First-principles data

1. AlBr2I (space group P-1, No. 2), under 2 GPa: DFT (LDA) theoretical E_gap 2.27 eV
2. CsSc(SeO3)2 (space group Pnma), on the r2SCAN structure: PBE0 theoretical E_gap 6.62 eV; vs experiment: optical gap = 5.2 eV (298 K, UV-vis diffuse reflectance)
3. Li0.5Ag0.5TaO3 (space group R3c, No. 161), randomly mixed alloy: DFT-HSE06 theoretical E_gap 3.92 eV
4. RbPbInCl4 (space group I4mm): DFT-HSE06 theoretical E_gap 3.38 eV